Computed values

crystal; space group; case; theory; remark; result; measured
1T-HfS2; P-3m1; Hf vacancy, in the growth that favours it most; r²SCAN+rVV10 with HSE06 band edges; -; "energy of formation for net charge +2 with the electron chemical potential at the VBM 2.61 eV; energy of formation for net charge +1 with the electron chemical potential at the VBM 2.98 eV; energy of formation for net charge 0 with the electron chemical potential at the VBM 3.09 eV; energy of formation for net charge -1 with the electron chemical potential at the VBM 4.39 eV; energy of formation for net charge -2 with the electron chemical potential at the VBM 5.28 eV; energy of formation for net charge -3 with the electron chemical potential at the VBM 7.23 eV"; -
intermetallic Ho11Ni4Al9; Cmmm; -; DFT (r2SCAN); 4f moments left out; magnetic moment per atom 0.00 Bohr magnetons per atom; -
neptunium fluoride NpF3; P6_3/mmc; -; r²SCAN+U; -; "Bader volume averaged over Np sites 17.3 Å3; Bader volume averaged over F sites 12.2 Å3"; -
YNi5Ga7; Imm2; -; DFT (r2SCAN); -; "absorption cross section per unit volume of a small sphere in water from 400 to 700 nm 14 μm²/μm³; absorption cross section per unit volume of a small sphere in water from 700 to 1350 nm 5.2 μm²/μm³"; -
NaAsS2; P2_1/c; -; r²SCAN + spin-orbit coupling; -; undoped Seebeck coefficient α at 900 K (scattering rate ∝ DOS) -897 μV K⁻¹; -
SrGe6N8; Imm2; -; DFT (r2SCAN); -; "largest linear electro-optic coefficient 2.49 pm/V; maximum electro-optic figure of merit n³r 28.9 pm/V; maximum electro-optic figure of merit n³r/ε (ε along the field) 2.08 pm/V"; -
strontium rhodium silicide SrRh3Si7; R-3c; -; DFT (r2SCAN); -; "dNN(Rh–Si) 2.44 Å; dNN(Sr–Rh) 3.10 Å"; -
sodium thallium nickel oxide Na2TlNiO4; P2/m; -; r²SCAN+U; -; average volume per atom 11.7 Å³/atom; -
RbH2Cl3; C2/c; -; DFT (r2SCAN); -; "F_vib including zero-point energy at 50 K 76 meV/atom; F_vib including zero-point energy at 100 K 69 meV/atom; F_vib including zero-point energy at 200 K 46 meV/atom; F_vib including zero-point energy at 298 K 13 meV/atom; F_vib including zero-point energy at 600 K -120 meV/atom; F_vib including zero-point energy at 1000 K -349 meV/atom"; -
rubidium silver chromium chloride RbAg2CrCl8; P-1; -; r²SCAN+U+rVV10; -; "mh* at 12° from [10−1] 1.8 m_0; effective mass of holes at 13° to the ac-plane normal 6.2 m_0; mh* at 20° from [101] 49 m_0"; -
MnFe4SiB2; I4/mcm; -; DFT (r2SCAN); -; "zz component of the Si electric-field-gradient tensor in its principal axis system 0.24 ×10²¹ V/m²; EFG asymmetry parameter η at the Si site 0.00; zz component of the B electric-field-gradient tensor in its principal axis system -0.28 ×10²¹ V/m²; EFG asymmetry parameter η at the B site 0.76; modulus of the boron nuclear quadrupole coupling e²Qq/h 0.277 MHz; highest B NQR frequency 0.151 MHz"; -
yttrium vanadium oxide YVO3; Imma; -; r²SCAN + spin-orbit coupling; -; "mL(V) with spins along the a direction -0.034 μ_B; m_orb(V) for M ∥ c -0.031 μ_B"; -
Ca2GaGeP; P21/m; holes; HSE06 + spin-orbit coupling; -; "maximum power factor per unit relaxation time (PF/τ) at 300 K 4.1 ×10¹⁰ W/(m K² s); maximum power factor per unit relaxation time (PF/τ) at 600 K 11 ×10¹⁰ W/(m K² s); maximum power factor per unit relaxation time (PF/τ) at 900 K 18 ×10¹⁰ W/(m K² s)"; -
Ti8IrSi2; C2/m; -; DFT (r2SCAN); -; "ε2^inter(0.5 eV) 81; ε2^inter(0.75 eV) 55; ε2^inter(1 eV) 40; ε2^inter(1.25 eV) 34; ε2^inter(1.5 eV) 28; ε2^inter(2 eV) 22"; -
Ga2TeSe; R3m; -; hybrid DFT (HSE06); -; "calculated Eg (direct) 1.41 eV; calculated SOC-corrected band gap 1.31 eV"; GaTe0.5Se0.5 (alloy, monoclinic, C2/m): band gap 1.8 eV (nanostructure, photoluminescence)
Y8CAs4S3; R-3m; -; DFT (r2SCAN); -; "N_4d(EF) of Y in states/(eV·Y atom) 0.32; N_2p(EF) of C in states/(eV·C atom) 0.087; N_4s(EF) of As in states/(eV·As atom) 0.002; N_4p(EF) of As in states/(eV·As atom) 0.077; N_3p(EF) of S in states/(eV·S atom) 0.047"; -
YPtZn2; Cmcm; -; DFT (r2SCAN); -; "N_4d(EF) of Y in states/(eV·Y atom) 0.92; N_5d(EF) of Pt in states/(eV·Pt atom) 0.18; N_3d(EF) of Zn in states/(eV·Zn atom) 0.011"; -
TeAsI; P3m1; -; rev-vdW-DF2; -; lowest optical-branch frequency at the BZ center (negative for an imaginary mode) 69.62 1/cm; -
strontium copper zinc oxide Sr9Cu2Zn4O14; C2/m; strontium-on-zinc antisite defect, 4i site at (0.4, 0, 0.46), under the growth conditions most favorable for the defect; r²SCAN with HSE06 band edges; -; midgap formation energy 1.49 eV; -
lanthanum molybdenum fluoride LaMo2F11; Ibam; -; hybrid DFT (HSE06); -; highest Mo on-site moment magnitude within atom-centered spheres 1.14 μ_B; -
Tl6SBr4; P4/mnc; -; r²SCAN+rVV10; -; "modulus of the bromine nuclear quadrupole coupling e²Qq/h 21.1 MHz; highest Br NQR frequency 11.5 MHz"; -
BeTe; F-43m; at 600 K; DFT (r2SCAN); -; "3rd-order/2nd-order force ratio in percent for thermal displacements with classical statistics 24; percentage share of four-phonon interactions in the scattering of heat-conducting phonons 26; percent of lattice heat conduction due to interband phonon tunneling 0.00"; -
FrFeF6; R-3m; -; r²SCAN+U; -; "dNN(Fe–F) 1.76 Å; dNN(Fr–F) 3.16 Å"; -
barium tantalum selenide BaTaSe3; P6_3/mmc; (11-20) facet, outermost layer Se, subsurface BaTaSe; r²SCAN+rVV10; -; tensile surface stress τ averaged over in-plane directions 0.1 N/m; -
CdTeO4; Pmn2_1; -; MACE-MPA-0 (machine-learned potential); -; bulk elastic modulus 41 GPa; -
tin selenide SnSe3; P2_1/m; -; rev-vdW-DF2; -; "interlayer sliding barrier 28.46 meV/Å²; sliding barrier ΔE_slide (larger value if there are two inequivalent gaps) 28.46 meV/Å²"; -
intermetallic Y3NiIn3Sn2 (10-10) surface; P-62m; t_film = 13.0 Å; mBEEF; doubtful: it includes the strain energy of another functional's geometry; γ_surf 0.78 J/m2; -
lanthanum iridium sulfide La5IrS4; I4/mmm; -; r²SCAN+rVV10; -; "wavelength of the reflectance dip 570 nm; dip reflectivity R_dip 24 %"; -
AlB2As3; I-4m2; at 5 GPa; DFT (r2SCAN); -; average volume per atom 15.9 Å³/atom; -
Y3Pd7Au2; R-3m; -; DFT (r2SCAN); -; "hyperbolic bandwidth 0.00 eV; avg. Im ε_inter for λ from 800 to 2500 nm 50"; -
intermetallic Fe2CoAl4; I4/mmm; -; DFT (r2SCAN); -; average energy of a set of vacancies 0.77 eV; -
(HfO2)0.586(Al2O3)0.149(TiO2)0.264 glass; -; -; r²SCAN+rVV10; a learned potential made the glass; "phonon heat capacity Cv(100 K) in the harmonic approximation 0.140 J/(g K); phonon heat capacity Cv(150 K) in the harmonic approximation 0.218 J/(g K); phonon heat capacity Cv(200 K) in the harmonic approximation 0.283 J/(g K); phonon heat capacity Cv(250 K) in the harmonic approximation 0.333 J/(g K); phonon heat capacity Cv(300 K) in the harmonic approximation 0.370 J/(g K); phonon heat capacity Cv(400 K) in the harmonic approximation 0.420 J/(g K)"; -